Formula, Space group, expt., Functional, Result
Cs2SrBr2Cl2, I4/mmm, -, "r2SCAN+rVV10, harmonic", ratio of the frequencies just above and just below the lowest phonon gap in r2SCAN (1 for a gapless spectrum) 1.36; r2SCAN-calculated energy of zero-point motion 16.1 meV per atom; r2SCAN vibrational entropy at 298 K 376.6 J/(mol K)
rock-salt strontium sulphide (SrS), Fm-3m, "linear thermal expansion coefficient = 14 10⁻⁶/K (rock salt, 298 K), heat capacity = 48.7 J/(mol K) (298.15 K, evaluated compilation), standard entropy = 68.2 J/(mol K) (cubic, 298 K)", PBEsol, mean linear expansion coefficient α at room temperature 13.33 ppm/°C; Grüneisen coefficient at a temperature of 300 K 1.449; Cp (300 K) 48.10 J/(mol K); S(298.15 K) 67.94 J/(mol K)
L10 AuCu, -, "AuCu (phase not stated): heat capacity = 11.9 cal/(mol K) (298.15 K), standard entropy = 19.1 cal/(mol K) (298.15 K); AuCu (ordered, face-centred tetragonal, P4/mmm): linear thermal expansion coefficient = 13.3 10⁻⁶/K (293 K)", PBEsol, lowest zone-centre optic mode frequency (negative when imaginary) 144.5 1/cm; mean linear expansion coefficient α at room temperature 13.62 ppm/°C; Grüneisen coefficient at a temperature of 300 K 2.504; Cp (300 K) 50.06 J/(mol K); S(298.15 K) 79.70 J/(mol K)
Sr4SnW2O12, R-3, -, "a learned potential, harmonic, at constant volume, on a structure that the potential relaxed and DFT didn't", "lattice specific heat Cv at 298 K (harmonic phonons, ML potential) 370 J/(mol K)"